Q: What does r²SCAN give for IrGe (Pnma)?
A: The energy of formation is -0.4 eV per atom.
Experiment gives IrGe (Pnma) a formation enthalpy of -66.2 kJ/mol (by direct synthesis calorimetry).

Q: What does r²SCAN give for Mg2BiN (R-3m)?
A: The energy of formation is -0.6 eV per atom.

Q: What does PET-OMAD-S (machine-learned potential) give for Mg6SeSTe4 (C2/m)?
A: The energy of formation is -1.0 eV per atom.

Task: estimate the r²SCAN result for UMoO6 (P2_1/c).
Answer: energy of formation -2.7 eV per atom
Experiment gives it a formation enthalpy of -1972 kJ/mol (at 298 K, by scanning calorimetry of its decomposition).

Task: estimate the r2SCAN+rVV10 result for CsLiPbSe2 (C2/m).
Answer: energy of formation -1.1 eV per atom

Q: What does GGA-PBEsol give for Cr2In (I4/mmm)?
A: The energy of formation is 0.3 eV per atom.

Q: What does RPA@r2SCAN give for Sc3Pd2In4 (P-6)?
A: The energy of formation is -0.7 eV per atom.

Q: What does RPA@r2SCAN give for P2S2Te (I4/mmm)?
A: The energy of formation is 0.4 eV per atom.

Q: What does GGA-PBEsol give for BaZnCuSi (R3m)?
A: The energy of formation is -0.2 eV per atom.

Task: estimate the r²SCAN result for Na2Co2GeO6 (C2/m).
Answer: energy of formation -1.7 eV per atom

Task: estimate the mBEEF result for MgZrPtAg (F-43m).
Answer: energy of formation -0.7 eV per atom

Task: estimate the r²SCAN result for BeTe (F-43m).
Answer: energy of formation -0.5 eV per atom

Task: estimate the r2SCAN+SOC result for InGa5P3Bi3 (P3m1) (remark: doubtful: it includes the strain energy of another functional's geometry).
Answer: energy of formation -0.1 eV per atom

Q: What does r2SCAN+rVV10 give for In2SnBi3 (P21/m)?
A: The energy of formation is 0.0 eV per atom.

Task: estimate the DFT-LDA result for RhAu2Zn3 (P4/mmm) (remark: doubtful: it includes the strain energy of another functional's geometry).
Answer: energy of formation -0.3 eV per atom

Task: estimate the r²SCAN result for Ba35GdSnGe15O4 (Pm).
Answer: energy of formation -0.9 eV per atom

Task: estimate the DFT-LDA result for Mg5Ag6Pb (Immm) (remark: doubtful: it includes the strain energy of another functional's geometry).
Answer: energy of formation -0.2 eV per atom

Q: What does r²SCAN give for Hf3CoBi (P2_1/m)?
A: The energy of formation is -0.2 eV per atom.

Q: What does r²SCAN give for Na2MgPuS4 (P2/m)?
A: The energy of formation is -1.7 eV per atom.

Q: What does r2SCAN+rVV10 give for Na2PdCl6 (R-3)?
A: The energy of formation is -1.3 eV per atom.

Q: What does r²SCAN give for a random substitutional alloy of In6W0.25Te0.75O12 (R-3)?
A: The energy of formation is -1.8 eV per atom.

Task: estimate the r2SCAN+rVV10 result for Ca2ZnAsN (P2_1/m).
Answer: energy of formation -1.1 eV per atom

Q: What does MACE-MPA-0 (machine-learned potential) give for Ba2Cu3 (R-3m)?
A: The energy of formation is 0.0 eV per atom.

Q: What does optB88-vdW give for SrZrP2O8 (C2/m) (remark: doubtful: it includes the strain energy of another functional's geometry)?
A: The energy of formation is -3.1 eV per atom.

Task: estimate the r²SCAN result for In5AlN4P2 (R3).
Answer: energy of formation -0.2 eV per atom

Task: estimate the r²SCAN result for Mg14AgGa (Amm2).
Answer: energy of formation 0.0 eV per atom

Task: estimate the r2SCAN+rVV10 result for NdBN3H3 (P6_3/m).
Answer: energy of formation -0.9 eV per atom

Q: What does MACE-MPA-0 (machine-learned potential) give for CsGeClBr2 (P4mm)?
A: The energy of formation is -1.3 eV per atom.

Q: What does r2SCAN+U give for Cu3MgCo8O16 (C222)?
A: The energy of formation is -1.3 eV per atom.

Q: What does r²SCAN give for La2BiO2 (I4/mmm)?
A: The energy of formation is -2.9 eV per atom.

Task: estimate the PET-MAD-S 1.6 (machine-learned potential) result for Cu2InBSe4 (I-4).
Answer: energy of formation -0.4 eV per atom

Task: estimate the MACE-MPA-0 (machine-learned potential) result for SrLaAgAl (F-43m).
Answer: energy of formation -0.2 eV per atom